[r2SCAN] Pt4Cu3Al (I4/mmm): volume = 13.6 Å³/atom
[r2SCAN, from the optical spectrum] ThTc2Ru2B4 (P4_2), wavelength: 633, thickness: 10: free-carrier plasma energy = 1.86 eV
[r2SCAN] CeCoAl2 (Cmcm): density = 5.63 g/cm^3, decomposition energy ΔEd (compound minus competing phases) = 161 meV/atom, cohesive energy = 4.31 eV per atom, density of states at the Fermi level = 0.77 per eV per atom
[r2SCAN+rVV10] Pb2Cu2Te3 (Pnma): frequency of the lowest-lying optical mode = -21 cm-1, wavenumber of the highest vibrational mode at the Brillouin zone center with TO–LO splitting = 231 cm-1
[r2SCAN] Li2Sr2BeO4 (P-1): density = 4.22 g/cm^3, decomposition energy ΔEd (compound minus competing phases) = 88 meV/atom, cohesive energy = 5.00 eV per atom
[r2SCAN+U+rVV10] CrO(OH) (chromium oxyhydroxide) (Pnma): ΔEf = -1.93 eV per atom; vs experimental value: Cr2O3(H2O) (phase not stated): formation enthalpy = -360 kcal/mol (298 K)
[PBE] AgBaOBr (Pmma): density = 4.60 g/cm^3, decomposition energy ΔEd (compound minus competing phases) = 71 meV/atom, cohesive energy = 3.75 eV per atom
[MACE-MPA-0 (machine-learned potential)] TiW2 (P-3m1): ΔEf = -0.08 eV per atom
[r2SCAN+U] Rb3Co4O8 (P1): density = 4.02 g/cm^3
[HSE06] Cs4TlBr5 (R-3m): calculated band gap = 5.05 eV
[Stillinger-Weber (force field)] hexagonal zinc selenide, at 2 GPa: volume = 22.1 Å³/atom; vs experimental value: ZnSe (P63mc) at ambient pressure: volume = 22.39 Å³/atom (diffraction)
[PW91] RuWN (P4/nmm): DOS within ~0.2 eV of EF = 0.713 states/eV per atom
[r2SCAN] HfZr2TiSe8 (P-42m) (remark: doubtful): directionally averaged hole effective mass (harmonic mean) = 0.291 m₀
[r2SCAN] ReF4 (rhenium tetrafluoride) (C2/m): maximum atomic magnetic moment μ_max = 1.33 Bohr magnetons, magnetisation μ0M = 0.00 T, energetic preference for ferromagnetism over the lowest-lying alternative ordering = -123 meV per magnetic atom
[PBEsol+DMFT at 600 K with a fixed double counting, paramagnetic] FeCo2Be (Fm-3m), double counting: fixed, kelvin: 600: DMFT-calculated electronic gap of the paramagnet = 0.0 eV, largest screened local moment along one axis from paramagnetic DMFT = 2.3 Bohr magnetons, maximum DMFT instantaneous local moment √⟨m_z²⟩ = 2.61 Bohr magnetons
[HSE06@PBE] InGaN2 (R-3m), -2% biaxial strain in the (0001) plane: calculated smallest direct gap = 1.905 eV; vs experimental value: In0.5Ga0.5N (alloy, wurtzite, P63mc): band gap = 1.75 eV (film, 295 K, optical absorption)
[PBEsol] AlInGa2Sb4 (P3m1), 1/1 superlattice (remark: doubtful): elastic stiffness c44 = 21.37 GPa, isotropic Poisson ratio (VRH) = 0.296, Vickers hardness (empirical model) = 3.493 GPa, polycrystalline P-wave velocity = 3.894 km s⁻¹, S-wave velocity of the polycrystalline material = 2.094 km s⁻¹, Debye temperature (elastic) = 223.4 K
[PET-OMAD-S (machine-learned potential)] zinc-blende BP (F-43m), -0.5% uniaxial strain along [111]: volume = 11.5 Å³/atom; vs experimental value: unstrained BP (F-43m): volume = 11.77 Å³/atom (diffraction)
[HSE06] K2AgAsBr6 (Fm-3m): calculated band gap = 1.31 eV
[PBE] TiSiO4 (titanium orthosilicate) (Cmmm): minimum optical phonon frequency ω_min at the Γ point (imaginary modes negative) = -44.10 cm-1
[r2SCAN] Ni3GaAl4Si (P3m1): ΔEf = -0.46 eV per atom
[HSE06] YAlSb2O8 (P2/c): calculated band gap = 3.99 eV
[r2SCAN+rVV10] Cs2CdIBr3 (I4mm): volume = 39.7 Å³/atom
[r2SCAN] LuIn3 (Pm-3m): minimum optical phonon frequency ω_min at the Γ point (imaginary modes negative) = 88.23 cm-1, total EPC strength λ = 0.496, electronic MFP λe (T = 300 K) = 10.07 nm